## As1 Fr1 K2 (space group No. 225)
r2SCAN+rVV10 shifted to the HSE06 gap results
direct contribution to the absorption coefficient at 589 nm: 14 per μm
maximum theoretical PV efficiency for a 0.5-micrometer-thick absorber (direct absorption only): 31.5 %

## Mn3 Nb2 V1 (space group No. 194), parallel spin alignment
rev-vdW-DF2+SOC results
remark: doubtful
net magnetic moment μ: 0.1 μB per atom

## Au1 C1 Hf2 Ti1 (space group No. 123)
DFT-r2SCAN results
resistivity–mean free path product along the worst axis: 27.3 ×10⁻¹⁶ Ω m²

## Co3Fe4(PO4)6 (space group P-1)
DFT-HSE06 results
calculated minimum direct energy gap: 2.75 eV

## In2 S3 (space group No. 12)
PET-MAD-S 1.6 (machine-learned potential) results
average volume per atom: 23 Å³ per atom
experimental value: In2 S3 (R-3c): volume 21.83 Å³/atom (diffraction)

## Ir1 Os1 Sc2 (space group No. 225), (331)-oriented surface
DFT-r2SCAN results
work function Φ: 4.1 eV

## Cu1 O6 V2 (space group No. 2), uniaxial strain ∥ [001]: -0.5%
HSEsol results
calculated energy gap: 3.4 eV

## C<sub>9</sub>H<sub>14</sub>N<sub>2</sub>O<sub>2</sub>S<sub>2</sub> (space group No. 2)
r2SCAN+rVV10 results
bulk elastic modulus: 12 GPa

## Au1 Ta5 W4 (space group No. 123)
DFT-r2SCAN results
plasma frequency: 4.29 eV
v<sub>F</sub>,rms: 3.59 ×10⁵ m/s
product of resistivity and mean free path: 11.3 ×10⁻¹⁶ Ω m²
lowest plasma frequency ω<sub>p</sub>: 3.44 eV
maximum Drude plasma frequency: 4.65 eV
ρλ product along the best axis: 9.51 ×10⁻¹⁶ Ω m²

## TiMo3Ga2C2 (space group P3m1), (11-20) surface, 4.5 Å film
r2SCAN+D3(BJ)-ATM results
electronic DOS in a window of about ±0.2 eV centered on the Fermi energy: 0.580 states/eV per atom

## Al1 Cu2 Y4 Zn1 (space group No. 166)
DFT-r2SCAN results
C11: 117 GPa
C12: 50.3 GPa
C13: 40.1 GPa
C33: 126 GPa
C44: 32.2 GPa
C14: -9.2 GPa

## anatase TiO<sub>2</sub>, carbon dopant on an oxygen site
r2SCAN with HSE06 band edges results
remark: further charges may be stable
zero-phonon line (ZPL) for hole capture at q = -2: 2.65 eV
reorganization energy for hole capture by the q = -2 defect: 0.72 eV
mean energy of the phonons coupled to hole capture by a centre of charge -2: 75 meV
lower-bound Huang-Rhys factor for capture of a hole by the defect with charge -2: 9.7
classical activation energy for non-radiative capture of a hole by the defect with charge -2: 1.28 eV
photoluminescence peak energy for radiative recombination of a valence-band hole with the defect in charge state -2: 1.92 eV

## Ca10 F2 O24 S3 Si3 (space group No. 174)
DFT-r2SCAN results
remark: has imaginary modes
static k value: 10

## Br5 I1 Mg2 Mn1 (space group No. 8), in the ferromagnetic phase
rVV10 results
net magnetic moment μ: 0.6 μB per atom

## AgRhIO6 (space group P-31c)
DFT-r2SCAN results
EFG V<sub>zz</sub> (Ag): -1.02 ×10²¹ V/m²
Ag-site field-gradient asymmetry parameter: 0.00
EFG V<sub>zz</sub> (Rh): -6.14 ×10²¹ V/m²
Rh-site field-gradient asymmetry parameter: 0.00
EFG V<sub>zz</sub> (I): 7.60 ×10²¹ V/m²
I-site field-gradient asymmetry parameter: 0.00

## CdN6 (space group C2), at 10 GPa
rev-vdW-DF2 results
calculated lowest direct band-gap energy E<sub>dir</sub>: 1.361 eV

## trirutile MgSb<sub>2</sub>O<sub>6</sub>
DFT-r2SCAN results
one-dimensional rms displacement of Mg atoms at 298 K: 0.067 Å
one-dimensional rms displacement of Sb atoms at 298 K: 0.050 Å
one-dimensional rms displacement of O atoms at 298 K: 0.071 Å

## AgCu<sub>2</sub>PS<sub>4</sub>(110) on a ZrSiO<sub>4</sub>(110) substrate
r2SCAN+rVV10 results
separation work: 0.39 J m-2
shortest nearest-neighbor distance across the interface: 2.18 Å
interface dipole: -0.47 eV

## Ta<sub>3</sub>Ti–a-Al<sub>2</sub>O<sub>3</sub> interface
DFT-r2SCAN results
remark: a learned potential made the glass
electrode work function (WF) after interface cleavage: 3.65 eV
work of separation W<sub>sep</sub> without relaxation: 3.47 J m-2

## Ge2 Pt3 (space group No. 63)
DFT-r2SCAN results
bulk elastic modulus: 188 GPa

## orthopyroxene ZnSiO<sub>3</sub>
DFT-HSE06 results
calculated energy gap: 5.5 eV

## Cr1 Nb4 O20 Si1 V2 (space group No. 6)
DFT-HSE06 results
calculated energy gap: 2.8 eV

## Cs2 F5 Sb1 (space group No. 63)
DFT-r2SCAN results
Bader partial charge averaged over Cs sites: 0.93 e
Bader partial charge averaged over Sb sites: 2.17 e
Bader partial charge averaged over F sites: -0.80 e

## Cs1 Lu1 Mg1 Se3 (space group No. 63)
r2SCAN+rVV10 shifted to the HSE06 gap results
long-wavelength limit of the optical refractive index n<sub>∞</sub>: 2.20
optical permittivity ε<sub>opt</sub>: 4.85
n(589 nm): 2.31
static electronic birefringence: 0.085
optical anisotropy Δn (589 nm): 0.115
Abbe value: 15